HSE06 gives Sb on Ge's site in Cd2GeSiP4 (space group I-4) an ε(+/0) − E<sub>v</sub> of 1.69 eV, an E<sub>c</sub> − ε(+/0) of 0.40 eV, an ε(0/−) − E<sub>v</sub> of 1.76 eV and an E<sub>c</sub> − ε(0/−) of 0.32 eV.

HSE06 gives an Y atom occupying a La lattice site neighboring a Zr atom occupying a La lattice site in hexagonal La<sub>2</sub>O<sub>3</sub> (space group P-3m1, trigonal) a metastable ε(+/0) − E<sub>v</sub> of 4.80 eV, a metastable E<sub>c</sub> − ε(+/0) of 0.50 eV, a metastable ε(0/−) − E<sub>v</sub> of 4.72 eV and a metastable E<sub>c</sub> − ε(0/−) of 0.59 eV.

r2SCAN+rVV10 predicts that CeK<sub>2</sub>Sc<sub>2</sub>Se<sub>6</sub> (space group C2/m, monoclinic) has a modulus of rigidity of 20.3 GPa, an elastic modulus of 51.0 GPa, a Poisson's ratio (μ) of 0.25, a calculated density of 4.07 g/cc, a K of 33.6 GPa and a universal anisotropy of 0.82.

r2SCAN predicts that NbPt4 (space group Imma) has a Drude plasma energy ħΩ_p of 3.23 eV, a r.m.s. Fermi speed of 4.07 ×10⁵ m/s, a ρ<sub>0</sub> × λ of 21.2 ×10⁻¹⁶ Ω m², a lowest Drude plasma frequency of 2.78 eV, a largest intraband plasma frequency of 3.73 eV and a product of resistivity and electron mean free path along the most favourable axis of 18.9 ×10⁻¹⁶ Ω m².

r2SCAN gives BGaO<sub>5</sub>Si (space group Cmcm, orthorhombic) a calculated minimum direct energy gap of 5.62 eV.

r2SCAN+rVV10 predicts that C12H20Cl2PdS2 (space group P-1) has a Cl 3p electron count per atom (filled states) of 5.5 and a mean energy of the filled chlorine 3p states measured from the valence band edge of -1.81 eV.

r2SCAN+DMFT at 600 K with a fixed double counting, paramagnetic gives LaFe5P3 (space group P4mm) an energy gap from paramagnetic DMFT of 0.0 eV, a highest DMFT-calculated instantaneous local moment along the quantization axis of 2.43 Bohr magnetons and a largest screened local moment along one axis from paramagnetic DMFT of 2.08 Bohr magnetons.

r2SCAN gives WMoB (space group Fmmm) an unscreened intraband plasma energy of 5.88 eV, a minimum principal-axis bare plasma energy ħω_p,min of 5.54 eV, a solar absorptance α<sub>s</sub> (opaque) of 40 %, a T<sub>vis</sub> of a 10 nm film of 18 %, an energy width ΔE of the hyperbolic window of 0.00 eV and an average interband dielectric loss factor ε″ over the 800–2500 nm band of 30.

r2SCAN+rVV10 predicts that RbSe<sub>3</sub>Tl (space group Cmc2<sub>1</sub>, orthorhombic) has a calculated minimum vertical band gap in the presence of SOC of 0.78 eV.

HSE06 gives K<sub>2</sub>NpS<sub>4</sub>Sr (space group P2/m, monoclinic) a calculated minimum direct energy gap of 2.65 eV.

HSE06 predicts that ScTe (space group P63/mmc) (+1% biaxial strain in the (0001) plane) has a density of states N(E) averaged over approximately E<sub>F</sub> ± 0.2 eV of 0.427 states/eV per atom, a strain energy of 1.314 meV per atom and a direction-averaged in-plane stress σ<sub>ip</sub> (positive for tension) of 0.830 GPa.

r2SCAN+rVV10 with HSE06 band edges predicts that Cl at an interstitial site in zinc-blende InP (space group F-43m, cubic) (in the growth regime where the defect forms most readily) has a formation energy (charge +1, Fermi level at VBM) of 1.92 eV and a formation energy (charge -1, Fermi level at VBM) of 4.06 eV.

r2SCAN+rVV10 gives GeSe<sub>2</sub> (space group P2<sub>1</sub>/c, monoclinic) a net spin moment of 0.0 μ_B/atom.

r2SCAN gives CrIrRh<sub>2</sub> (space group Amm2, orthorhombic) a Drude plasma energy ħΩ_p of 4.12 eV, a r.m.s. Fermi speed of 3.07 ×10⁵ m/s, a ρ<sub>0</sub> × λ of 9.47 ×10⁻¹⁶ Ω m², a lowest Drude plasma frequency of 3.17 eV, a largest intraband plasma frequency of 4.53 eV and a product of resistivity and electron mean free path along the most favourable axis of 8.05 ×10⁻¹⁶ Ω m².

SevenNet-l3i5 (machine-learned potential) predicts that PtAg5 (space group Cmmm) has a bulk elastic modulus of 115 GPa.

a hybrid's calculation of manganese's light (HSE06 ΔSCF on r2SCAN+U's structure, scaled to measurement) predicts that 1:2 ordered perovskite Ba<sub>3</sub>MgO<sub>9</sub>Ta<sub>2</sub> has an E<sub>em</sub>(Mn²⁺) of 1.782 eV.

HSE06 predicts that IrO<sub>4</sub>Sr (space group Pbcn, orthorhombic) has a calculated band gap of 2.0 eV.

r2SCAN predicts that Mg2Au3Bi (space group P4/mmm) has a density of states at the Fermi energy of 0.35 per eV per atom.

rVV10 predicts that C<sub>5</sub>Ge<sub>2</sub>Si<sub>7</sub> (space group R3m, rhombohedral) has a density of states N(E) averaged over approximately E<sub>F</sub> ± 0.4 eV of 0.207 states/eV per atom.

r2SCAN predicts that LaYAg (space group I4mm) has a density of states at the Fermi energy of 0.83 per eV per atom.

r2SCAN+U gives CoCr<sub>3</sub>Na<sub>4</sub>O<sub>8</sub> (space group C2/m, monoclinic) an energy above the hull (EAH) of 8 meV per atom and a calculated density of 4.52 g/cc.

r2SCAN predicts that AuLaO<sub>2</sub> (space group Immm, orthorhombic) has a DOS effective mass m<sub>d</sub>* of the conduction band of 1.5 mₑ, an effective density of states at the conduction band edge at 300 K of 4.5e+19 per cm³, an energy separation between the two lowest conduction bands of 1.67 eV, an effective mass of holes of 0.63 mₑ, an effective hole mass for density of states calculations of 2.5 mₑ and an effective valence band density of states (300 K) of 9.7e+19 per cm³.

r2SCAN+U predicts that CsF<sub>8</sub>K<sub>2</sub>U (space group I4/mmm, tetragonal) has a spontaneous magnetization of 0.052 T.

HSE06 gives As<sub>2</sub>CuPtSr<sub>2</sub> (space group P-6m2, hexagonal) a lowest Γ-point phonon frequency excluding acoustic modes (imaginary reported as negative) of 62.50 cm^-1.